First-principles data

When Ni₂MgO₃ (C2/m) is calculated with hybrid DFT (HSE06), the atomic volume is 9 A^3/atom. We ran optB86b-vdW on Lu3O4Br (P4/mmm) and found that its atomic volume is 16 A^3/atom. When GaIr₂YCa (Imm2) is calculated with DFT (r2SCAN), the atomic volume is 20 A^3/atom. When Pt₂LaCa₃ (Pmc2₁) is calculated with DFT (r2SCAN), the atomic volume is 27 A^3/atom. We ran r²SCAN+rVV10 on C₃H₅NS₂ (P1̄) and found that its atomic volume is 11 A^3/atom. Measurements on it find a volume of 11.34 Å³/atom (120 K, diffraction). We ran r²SCAN+rVV10 on C14H11BrN2O4 (P-1) and found that its atomic volume is 10 A^3/atom. We ran r²SCAN+rVV10 on SrC₄H₄O₆·H₂O (P2₁) and found that its atomic volume is 10 A^3/atom. In experiments on it, the volume is 10.15 Å³/atom (298 K, diffraction). We ran DFT (r2SCAN) on In₂AuY (I4/mmm) and found that its atomic volume is 23 A^3/atom. When TaZrB₄ (P6/mmm) (m/n superlattice, m = 2, n = 2) is calculated with DFT (PBEsol), the atomic volume is 10 A^3/atom. When Ag₂MgSiTe₃S (Cm) is calculated with PET-MAD-S 1.6+D3(BJ) (machine-learned potential), the atomic volume is 28 A^3/atom. When Bi2CuInO6 (Pbca) is calculated with r²SCAN+rVV10, the atomic volume is 14 A^3/atom. When MgInBr2Cl (P4/mmm) (+1% uniaxial strain along [110]) is calculated with DFT-LDA, the atomic volume is 26 A^3/atom. We ran DFT (r2SCAN) on NbHfGe (I4/mmm) and found that its atomic volume is 18 A^3/atom. When BaLiCsP₂O₇ (P2₁/c) is calculated with DFT (r2SCAN), the atomic volume is 17 A^3/atom. Measurements on it find a volume of 16.47 Å³/atom (296 K, diffraction). When MgKRbCl₄ (I4mm) is calculated with OFR2, the atomic volume is 27 A^3/atom. We ran hybrid DFT (HSE06) on ordered W₀.₅Mo₀.₅O₃ (R3m) (at p = 2 GPa) and found that its atomic volume is 14 A^3/atom. We ran LAK on CaSrSi (P6̄2m) and found that its atomic volume is 30 A^3/atom. In experiments on CaSrSi (Pnma), the volume is 30.63 Å³/atom (diffraction). We ran DFT (r2SCAN) on Ag₃Ce₂NaS₆ (C2/m) and found that its atomic volume is 22 A^3/atom. We ran MACE-MPA-0 (machine-learned potential) on alpha-PbO2-type tin(IV) oxide and found that its atomic volume is 12 A^3/atom. Measurements on SnO2 (P42/mnm) find a volume of 11.92 Å³/atom (diffraction). When LaBiIn2O6 (Pmn21) (+1% biaxial strain in the (010) plane) is calculated with DFT (PBEsol), the atomic volume is 14 A^3/atom. We ran SevenNet-0 (machine-learned potential) on Ga₅Cu₂Ba (Immm) and found that its atomic volume is 19 A^3/atom. We ran DFT (PBEsol) on In2Al2AsP3 (P3m1) and found that its atomic volume is 23 A^3/atom. We ran rVV10 on Cu2TeBr6 (R-3) and found that its atomic volume is 29 A^3/atom. We ran HISS on NiAu2Ag (Cm) and found that its atomic volume is 16 A^3/atom.